Calculated properties

AuAlS<sub>2</sub> (C2/c, no. 15)
functional: HSE
calculated minimum direct band gap: 2.04 eV
calculated band gap with SOC: 1.36 eV
calculated minimum direct band gap with spin-orbit coupling: 1.89 eV

Mg<sub>2</sub>ZnO<sub>3</sub> (P-3m1, no. 164)
functional: HSE
calculated minimum direct band gap: 5.08 eV
calculated band gap with SOC: 4.96 eV

Y2ZrGeSe6 (Fdd2)
functional: HSE06+D3
calculated minimum direct band gap: 1.79 eV
mass density: 5.32 g/cm³

Eu<sub>2</sub>BN<sub>2</sub>Br (R-3m, no. 166)
functional: HSE
calculated minimum direct band gap: 1.79 eV

Cu3Mn3O8 (R-3m)
functional: HSE
calculated minimum direct band gap: 0.40 eV

lithium magnesium germanate (Pmn2<sub>1</sub>, no. 31)
functional: HSE
calculated minimum direct band gap: 5.87 eV
mass density: 3.37 g/cm³
formation energy with respect to competing phases: -24 meV atom⁻¹
measured: band gap 5.47 eV (orthorhombic Pmn2_1, powder, 300 K, diffuse reflectance spectroscopy)

indium sulfide (P6<sub>1</sub>, no. 169)
functional: HSE
calculated minimum direct band gap: 2.71 eV
calculated band gap with SOC: 2.71 eV
measured: In2S3 (β, I41/amd): smallest direct gap 2.03 eV (300 K, optical), band gap 2.0 eV

MnFe<sub>3</sub>(PO<sub>4</sub>)<sub>4</sub> (Pm, no. 6)
functional: HSE
calculated minimum direct band gap: 2.90 eV

CrZrTi<sub>2</sub>S<sub>6</sub> (R3, no. 146)
functional: HSE
calculated minimum direct band gap: 0.54 eV

CsRbWF6 (P-31c)
functional: HSE
calculated minimum direct band gap: 2.09 eV

spinel ZnCr<sub>2</sub>Se<sub>4</sub>
functional: HSE
calculated minimum direct band gap: 1.36 eV
measured: optical gap 1.28 eV (at room temperature, by optical measurement, on a single crystal)

Li<sub>2</sub>Ta<sub>4</sub>O<sub>11</sub> (R-3c, no. 167)
functional: HSE
calculated minimum direct band gap: 5.20 eV

NaInS<sub>2</sub> (I-42d, no. 122)
functional: r²SCAN+rVV10
calculated minimum direct band gap: 2.45 eV

C16H30NiO6 (P-1)
functional: HSE
calculated minimum direct band gap: 4.06 eV

SrBiCuSe3 (P21/m)
functional: HSE
calculated minimum direct band gap: 1.59 eV
calculated band gap with SOC: 0.92 eV
calculated minimum direct band gap with spin-orbit coupling: 0.95 eV

RbH3As4O12 (P1)
functional: HSE
calculated minimum direct band gap: 5.19 eV
calculated band gap with SOC: 5.16 eV